Computed values

tetragonal manganese gallium selenide in I4̄2m, tetragonal was studied in r²SCAN, Reuss's bound at 300 K, where its bulk modulus in the Reuss approximation at T = 300 K from the r2SCAN meta-GGA equals 39.6 GPa. When MnGa2Se4 (low-pressure tetragonal phase, I-4) is measured, the bulk modulus is 44 GPa (high-pressure X-ray diffraction).
Y3AlC in Pm-3m was studied in r²SCAN, Reuss's bound at 300 K, where its bulk modulus in the Reuss approximation at T = 300 K from the r2SCAN meta-GGA equals 81.2 GPa.
tetragonal Rh₁₈Zn₁₀AlB₈ (rhodium zinc aluminum boride) in P4/mbm, tetragonal was studied in r²SCAN, Reuss's bound at 300 K, where its bulk modulus in the Reuss approximation at T = 300 K from the r2SCAN meta-GGA equals 204.7 GPa.